compound	unit-cell volume (experimental)
K2CuF4 (I41/acd, 56 atoms per cell, diffraction)	872.3 Å³, or 15.58 Å³ per atom
Cs2SnCl6 (Fm-3m, 36 atoms per cell, powder, diffraction)	1110 Å³, or 30.84 Å³ per atom
TlNiCl3 (P63/mmc, Z = 2, X-ray powder photographs)	239.9 Å³, or 23.99 Å³ per atom
CdBr2 (Cd(OH)Cl type (C27), P63mc, Z = 2)	172.7 Å³, or 28.79 Å³ per atom
CsMnF3 (cubic perovskite (CsMnF3 II), Pm-3m, Z = 1, high-pressure phase quenched to ambient conditions)	81.23 Å³, or 16.25 Å³ per atom
LiCoO2 (layered R-3m, R-3m, hexagonal axes, Z = 3, polycrystal, powder XRD Rietveld)	96.26 Å³, or 8.02 Å³ per atom
Ca (fcc, Fm-3m, 4 atoms per cell)	172.3 Å³, or 43.09 Å³ per atom
BiH13C4SI5N (Pna21, 100 atoms per cell, 293 K, diffraction)	1752 Å³, or 17.52 Å³ per atom